Simulation summary

## AgBiMo$_{4}$O$_{14}$ (space group I4, #79)
r2SCAN meta-GGA results
electric field gradient (EFG) V$_{zz}$ at silver nuclei: 7.27 ×10²¹ V/m²
EFG asymmetry (Ag): 0.00
electric field gradient (EFG) V$_{zz}$ at bismuth nuclei: 5.33 ×10²¹ V/m²
EFG asymmetry (Bi): 0.00
magnitude of the Bi quadrupole coupling constant: 54.4 MHz
highest NQR transition frequency for Bi: 9.06 MHz

## Al$_{3}$BC$_{3}$ (space group P6$_{3}$cm, #185), boron on the aluminum site, Wyckoff 4b, x = 1/3, y = 2/3, z = 0.03, at the chemical potential limit most favourable to the defect
r²SCAN with HSE06 band edges results
formation energy in the +2 charge state with the Fermi level at the valence band maximum: 2.48 eV
formation energy in the +1 charge state with the Fermi level at the valence band maximum: 1.95 eV
formation energy in the 0 charge state with the Fermi level at the valence band maximum: 1.67 eV

## Ta2NbB6 (space group P6/mmm)
GGA-PBEsol results
cell volume per atom: 9.0 Å³/atom

## Mg$_{6}$AgIn (space group P-6m2, #187)
r2SCAN meta-GGA results
plasma frequency: 5.48 eV
Fermi-surface rms average of v$_{F}$: 8.91 ×10⁵ m/s
resistivity–mean free path product (ρλ): 15.5 ×10⁻¹⁶ Ω m²
ħω_p,min: 5.43 eV
largest principal value of ω$_{p}$: 5.50 eV
product of bulk resistivity and mean free path (ρ$_{0λ}$) along the optimal axis: 15.5 ×10⁻¹⁶ Ω m²

## MgNbO$_{3}$ (space group R3c, #161)
r2SCAN meta-GGA results
heat of formation: -2.79 eV/atom

## double perovskite Sr$_{2}$ZnMoO$_{6}$ (space group I4/m, #87), aluminum substituting for zinc, optimal growth conditions for forming the defect
r²SCAN with HSE06 band edges results
remark: further charges may be stable
formation energy in the +1 charge state with the Fermi level at the valence band maximum: -3.15 eV

## Sr2SnO4 (space group P42/ncm)
r2SCAN meta-GGA results
calculated band-gap energy: 3.62 eV
measured: Sr2SnO4 (Cmce): optical gap = 4.6 eV (roughly, at an unstated temperature, by optical absorption)

## SrMoO$_{4}$(001)/ZnAl$_{2}$Se$_{4}$(100) heterojunction
r²SCAN+rVV10 with HSE06 band edges results
VBO (SrMoO$_{4}$ − ZnAl$_{2}$Se$_{4}$): -0.425 eV
CBO (SrMoO$_{4}$ − ZnAl$_{2}$Se$_{4}$): 1.53 eV